{"compound": "Co4MnSc", "space_group": "F-43m", "method": "DFT-r2SCAN", "theoretical Eg [eV]": 0.0}
{"compound": "cubic perovskite strontium ferrate(IV)", "method": "HISS", "theoretical Eg [eV]": 0.0, "experiment": "SrFeO3 (Pm-3m): band gap 0.0 eV (film, ellipsometry)"}
{"compound": "SrSnO3 (strontium tin oxide)", "space_group": "C2/m", "method": "DFT-r2SCAN", "theoretical Eg [eV]": 2.8, "experiment": "SrSnO3 (orthorhombic perovskite, Pnma): band gap 4.27 eV (indirect)"}
{"compound": "Cu3Na2CsP2", "space_group": "R-3m", "method": "DFT-HSE06", "theoretical Eg [eV]": 1.1}
{"compound": "BaMn2As2 (barium manganese arsenide)", "space_group": "I4/mmm", "system": "structure from r2SCAN relaxation", "method": "G₀W₀@r2SCAN+U with spin-orbit coupling", "theoretical Eg [eV]": 1.0, "experiment": "band gap 0.86 eV (single crystal, infrared transmission)"}
{"compound": "Ni2CrSnO6", "space_group": "R3", "method": "DFT-HSE06", "theoretical Eg [eV]": 0.0}
{"compound": "NbAl3 (niobium trialuminide)", "space_group": "Pmm2", "method": "DFT-HSE06", "theoretical Eg [eV]": 0.0, "experiment": "NbAl3 (phase not stated): band gap 0 eV (metallic, no gap)"}
{"compound": "NiCo2O4 (nickel cobalt oxide)", "space_group": "Imma", "method": "r2SCAN+U", "theoretical Eg [eV]": 0.0}
{"compound": "Mg2Zn3O5", "space_group": "I-4m2", "system": "-3% biaxial strain in the (001) plane, other dimensions held", "method": "DD-r2SCANH", "theoretical Eg [eV]": 4.3, "experiment": "Zn0.6Mg0.4O (alloy, wurtzite, P63mc): optical gap 4.35 eV (film, 298 K, direct-gap plot, excitonic edge, barrier layer, optical transmittance)"}
{"compound": "β-lithium iron(II) phosphate", "method": "DFT-HSE06", "theoretical Eg [eV]": 4.2}
{"compound": "RuIn3", "space_group": "P42/mnm", "method": "PBEsol+DMFT", "theoretical Eg [eV]": 0.3}
{"compound": "IrCoCaSi2", "space_group": "I-4m2", "method": "DFT-HSE06", "theoretical Eg [eV]": 0.0}
{"compound": "ordered Ga0.5Al0.25In0.25As0.75Sb0.25", "space_group": "Cm", "system": "+2% equibiaxial strain in (100), other strain components zero", "method": "HSEsol+SOC", "theoretical Eg [eV]": 0.6}
{"compound": "BiHgNb5Ta", "space_group": "Cmcm", "method": "DFT-r2SCAN", "theoretical Eg [eV]": 0.0}
{"compound": "Pd9Mn2Nb", "space_group": "P4/mmm", "method": "DFT-r2SCAN", "theoretical Eg [eV]": 0.0}
{"compound": "PrAsS", "space_group": "Pnma", "method": "DFT-HSE06", "remark": "4f levels left out", "theoretical Eg [eV]": 0.0}
{"compound": "CrZn35O36", "space_group": "P3m1", "method": "DFT-r2SCAN", "theoretical Eg [eV]": 0.0}
{"compound": "Na3NdBi", "space_group": "P4/nmm", "method": "DFT-r2SCAN", "remark": "4f levels left out", "theoretical Eg [eV]": 0.0}
{"compound": "MnBi2F8", "space_group": "C2/m", "method": "DFT-HSE06", "theoretical Eg [eV]": 5.1}
{"compound": "Hf2Ru2C3", "space_group": "C2/m", "system": "ε = +2.25% along [001], all other strain components zero", "method": "DFT-PBEsol", "theoretical Eg [eV]": 0.0}
{"compound": "SnRaLiNaSe4", "space_group": "I-4", "method": "M06-2X", "theoretical Eg [eV]": 5.2}
{"compound": "PdK2Se10", "space_group": "Pbam", "system": "geometry optimized at the r²SCAN+rVV10 level", "method": "G₀W₀@HSE06", "theoretical Eg [eV]": 2.0}
{"compound": "BiSbSeBr", "space_group": "R-3m", "system": "start: r²SCAN", "method": "GW (G₀W₀@r2SCAN)", "theoretical Eg [eV]": 0.7}
{"compound": "ordered Zn0.5Cd0.5Se", "space_group": "P-4m2", "method": "DFT-HSE06", "theoretical Eg [eV]": 1.8, "experiment": "Zn0.5Cd0.5Se (alloy, F-43m): band gap 2.1 eV (experimental value quoted from Adachi's 2009 compilation)"}
{"compound": "RbK2H2F", "space_group": "I4/mmm", "method": "DFT (LDA)", "theoretical Eg [eV]": 3.4}
{"compound": "Au10Al2Bi", "space_group": "Fmmm", "method": "DFT-r2SCAN", "theoretical Eg [eV]": 0.0}
{"compound": "hexagonal dilithium peroxide", "space_group": "P6_3/mmc", "system": "-4.5% equibiaxial strain in (10-10)", "method": "ωB97X", "theoretical Eg [eV]": 10.5, "experiment": "unstrained LiO (P63/mmc): optical gap 3.0 eV (powder, 295 K, UV/Vis diffuse reflectance)"}
{"compound": "Os2OBr8", "space_group": "C2/m", "method": "DFT-HSE06", "theoretical Eg [eV]": 1.1}
{"compound": "WTe2 (tungsten(IV) telluride)", "space_group": "P-6m2", "method": "DFT-HSE06", "theoretical Eg [eV]": 1.4, "experiment": "WTe2 (1T', 6-layer polytype): band gap 0.06 eV (quantum spin Hall monolayer on bilayer graphene/6H-SiC, scanning tunneling spectroscopy)"}
{"compound": "V3Au2", "space_group": "I4/mmm", "system": "(110) surface, 6.5 Å film", "method": "DFT-HSE06", "theoretical Eg [eV]": 0.0}
{"compound": "CsY2Br7", "space_group": "Cmmm", "method": "DFT-PBEsol", "theoretical Eg [eV]": 2.8}
{"compound": "GaPtIrMn", "space_group": "I-4m2", "method": "DFT-r2SCAN", "theoretical Eg [eV]": 0.0}